{"compound": "a-Si50C36N14 (2.302 g/cc)", "method": "r2SCAN+rVV10", "remark": "a learned potential made the glass", "harmonic specific heat at 500 K [J g⁻¹ K⁻¹]": 1.00, "harmonic specific heat at 600 K [J g⁻¹ K⁻¹]": 1.06}
{"compound": "monoclinic thulium copper silicide Tm3CuSi3", "space_group": "#12", "method": "ab initio molecular dynamics (r2SCAN, at a learned potential's melting point)", "remark": "with its light atoms made heavier", "mean atomic D_liq at the calculated Tm (ab initio MD) [10⁻⁵ cm²/s]": 1.7}
{"compound": "trigonal HfZr2S2Se4", "space_group": "#156", "method": "rVV10", "frequency of the lowest Γ-point optical mode (negative values denote imaginary frequencies) [cm⁻¹]": 20.39}
{"compound": "cinnabar-type HgTe", "system": "+2.4% shear strain between [11-20] and [0001]", "method": "hybrid DFT (HSE06)", "frequency of the lowest Γ-point optical mode (negative values denote imaginary frequencies) [cm⁻¹]": 16.28}
{"compound": "Hg2BeTe3", "space_group": "Cmc21", "method": "DFT (r2SCAN)", "formation energy per atom [eV per atom]": -0.27}
{"compound": "monoclinic platinum tin antimonide PtSnSb", "space_group": "#14", "system": "121Sb Mössbauer effect", "method": "DFT (r2SCAN)", "Sb Mössbauer isomer shift with respect to InSb [mm/s]": -0.42, "Sb quadrupole coupling constant [mm/s]": 4.37, "electric field gradient Vzz at Sb [×10²¹ V/m²]": -9.98, "quadrupole asymmetry parameter for antimony": 0.87}
{"compound": "hexagonal zirconium nickel antimonide Zr5NiSb3(10-10)", "space_group": "#193", "system": "top layer Sb, then Zr", "method": "DFT (r2SCAN)", "mean tensile surface stress (τ11 + τ22)/2 [N/m]": 2.1}
{"compound": "CaSn2S3", "space_group": "I4/mmm", "system": "(110) surface, 11.4 Å film", "method": "HSEsol", "conduction band minimum below the vacuum level [eV]": 2.73}
{"compound": "Ba2Ag4Sn3Sb", "space_group": "P-4m2", "method": "DFT (r2SCAN)", "DOS at EF [per eV per atom]": 0.49}
{"compound": "Ba2PtO3", "space_group": "Immm", "system": "(001) surface, ending in O over Ba, from the bulk band edges", "method": "DFT (r2SCAN)", "surface ionization energy [eV]": 1.80}
{"compound": "I-42d MgGeP2(110) on R-3m CsICl2(11-20)", "method": "r2SCAN+rVV10 with HSE06 band edges", "valence-band edge of the film above that of the substrate [eV]": 1.63, "conduction-band edge of the film above that of the substrate [eV]": 0.51}
{"compound": "orthorhombic copper mercury telluride Cu2HgTe2", "space_group": "#59", "method": "PET-OMat-S (machine-learned potential)", "formation energy per atom [eV per atom]": 0.05}
{"compound": "tavorite-type LiFe(SO4)F", "system": "at 300 K", "method": "r2SCAN+U", "CV/V [MJ/(m³ K)]": 2.52, "heat-capacity-weighted anharmonic linewidth (% of frequency)": 5.0}
{"compound": "triclinic YPSe3S", "space_group": "#2", "system": "Se-site N, site 2i at 0.12 0.53 0.77, in the growth that favours it most", "method": "r2SCAN+rVV10 with HSE06 band edges", "defect formation energy at the valence band maximum (q = +1) [eV]": 1.45, "defect formation energy at the valence band maximum (q = 0) [eV]": 1.64, "defect formation energy at the valence band maximum (q = -1) [eV]": 2.44}
{"compound": "Sr6P2ON", "space_group": "C2/m", "method": "r2SCAN+rVV10", "imaginary part of the interband dielectric function at 0.5 eV": 8.2, "imaginary part of the interband dielectric function at 0.75 eV": 5.5, "imaginary part of the interband dielectric function at 1 eV": 3.5, "imaginary part of the interband dielectric function at 1.25 eV": 1.2, "imaginary part of the interband dielectric function at 1.5 eV": 0.63, "imaginary part of the interband dielectric function at 2 eV": 0.24}
{"compound": "monoclinic magnesium molybdenum oxide MgMoO4", "space_group": "#15", "lab value": "MgMoO4 (C2/m): band gap = 4.97 eV (single crystal, optical absorption edge)", "method": "DFT-LDA", "computed band gap [eV]": 2.60}
{"compound": "Hf2Fe2Co5", "space_group": "Fmmm", "method": "r2SCAN + SOC", "magnetic anisotropy constant K [MJ/m³]": 4.01, "magnetic anisotropy energy (MAE) [meV per magnetic atom]": 0.42, "μ₀H_K [T]": 8.9, "magnetic hardness parameter κ": 1.99, "BH_max limit [kJ/m³]": 254, "magnetization due to electron spin [T]": 1.13}
{"compound": "tetragonal ordered LiIn0.5Ga0.5Se2", "space_group": "#121", "method": "DFT (PBEsol)", "volume [Å3/atom]": 24.1}
{"compound": "rhombohedral intermetallic V3Mn4Ga", "space_group": "#166", "method": "PBEsol+DMFT at 600 K with a fixed double counting, paramagnetic", "PM-state E_gap (DMFT) [eV]": 0.0, "m*/m_band (DMFT)": 1.90, "Sommerfeld parameter γ per f.u. in dynamical mean-field theory (DMFT) [mJ/(mol K²)]": 39.6, "largest instantaneous local magnetic moment along one axis from DMFT [Bohr magnetons]": 2.23, "largest screened local moment along one axis from paramagnetic DMFT [Bohr magnetons]": 0.80}
{"compound": "orthorhombic sodium beryllium vanadium sulfide NaBeVS3", "space_group": "#63", "method": "DFT (r2SCAN)", "valence-band separation Ev1 − Ev2 within the VBM spin channel [eV]": 0.17}
{"compound": "trigonal strontium palladium tungsten oxide SrPdWO6", "space_group": "#149", "method": "DFT (r2SCAN)", "maximum thickness-shear electromechanical coupling coefficient k² [%]": 1.2, "largest thin-film piezoelectric coefficient e31,f [C/m²]": 0.44, "(e31,f²/ε)_max [GPa]": 1.3}
{"compound": "monoclinic zinc vanadium oxide ZnV2O6", "space_group": "#5", "system": "-1.5% biaxial strain in the (100) plane", "method": "DFT (PBEsol)", "lattice parameter b [Å]": 3.552, "ρ_calc [g/cc]": 4.077, "mean distance to the closest neighbouring atom [Å]": 1.734, "smallest first-neighbour distance of oxygen [Å]": 1.658}
{"compound": "LiInAs2O7", "space_group": "C2", "method": "hybrid DFT (HSE06)", "computed band gap [eV]": 4.77}
{"compound": "orthorhombic intermetallic La3Co4Ni11", "space_group": "#65", "system": "u: 6.5, double counting: fixed, bands: pbesol, kelvin: 600", "method": "PBEsol+DMFT at 600 K with U = 6.5 eV and a fixed double counting", "magnetic-ion contribution to the states at the poorer edge of the DMFT gap (0 if there is no gap or a wide band sets it) [%]": 0.00}